Measured properties

Q: What conventional cell volume has been measured for CaH6C2N4O4 (P21/c, Z = 4, diffraction)?
A: 663.6 Å³, or 9.76 Å³ per atom.

Q: What conventional cell volume has been measured for CuBiS2 (Pnma, Z = 4, diffraction)?
A: 349 Å³, or 21.81 Å³ per atom.

Task: give the experimental result for Tl2Sn(AsS3)2 (P-3, Z = 1).
Answer: conventional cell volume 276.8 Å³, or 25.17 Å³ per atom

Q: What conventional cell volume has been measured for NbN (Fm-3m, Z = 4, diffraction)?
A: 83.97 Å³, or 10.50 Å³ per atom.

Task: give the experimental result for PRh2 (Fm-3m, Z = 4, diffraction).
Answer: conventional cell volume 166.8 Å³, or 13.90 Å³ per atom

Q: What conventional cell volume has been measured for Sr2P6Rh7 (P-421m, Z = 2, diffraction)?
A: 503.1 Å³, or 16.77 Å³ per atom.

Task: give the experimental result for LiAuF6 (R-3, hexagonal axes, Z = 3, 299 K, synchrotron powder XRD).
Answer: conventional cell volume 297.4 Å³, or 12.39 Å³ per atom

Q: What conventional cell volume has been measured for NpMo6S8 (rhombohedral, R-3, Z = 3, hexagonal axes)?
A: 823.7 Å³, or 18.30 Å³ per atom.

Task: give the experimental result for NaH (rock salt, Fm-3m, Z = 4).
Answer: conventional cell volume 116.9 Å³, or 14.62 Å³ per atom

Task: give the experimental result for CaCl2(H2O)6 (antarcticite, P321, 21 atoms per cell).
Answer: conventional cell volume 212.5 Å³, or 10.12 Å³ per atom

Q: What conventional cell volume has been measured for Na2P2H2O7 (Fddd, 208 atoms per cell, diffraction)?
A: 2332 Å³, or 11.21 Å³ per atom.

Q: What conventional cell volume has been measured for LaB2ClO4 (P-1, 16 atoms per cell, diffraction)?
A: 216.5 Å³, or 13.53 Å³ per atom.